BaBr2 (space group R3m)
functional: r²SCAN
atomic volume: 42.7 Å³ per atom
measured: BaBr2 (Pnma): volume 33.90 Å³/atom (diffraction)

Ca<sub>6</sub>AlSbO<sub>2</sub>(110) surface (space group #225)
functional: r²SCAN
E<sub>vac</sub> − E<sub>F</sub>: 2.00 eV

ordered Ba<sub>0.25</sub>Sr<sub>0.75</sub>F<sub>2</sub> (space group #221)
functional: PET-OMAD-S (machine-learned potential)
transverse wave speed c<sub>T</sub> in a polycrystalline solid: 2.605 km s⁻¹
Θ<sub>D</sub> (elastic): 338.4 K

NaMnO2 (space group Pmmn)
functional: GGA-PBE
mass density: 4.09 g cm⁻³
E<sub>hull</sub> (compound itself excluded from the hull): -54 meV per atom
cohesive energy: 4.53 eV/atom
measured: density 4.2 g/cm³ (β)

As<sub>2</sub>Se<sub>3</sub> (space group #12), 2D sheet, 1 layer
functional: PBE+D3(BJ)
cleavage energy E<sub>cl</sub>: 0.50 J/m²

demicheleite-(Br) (BiSBr)
functional: HSE
calculated E<sub>g</sub>: 2.63 eV
measured: optical gap 1.96 eV (optical absorption)

Ta3Ru2Al (space group P4/mmm)
functional: LDA
atomic volume: 15.6 Å³ per atom

GeCoSi (space group #216)
functional: PET-OMat-S (machine-learned potential)
ΔE<sub>f</sub>: -0.26 eV/atom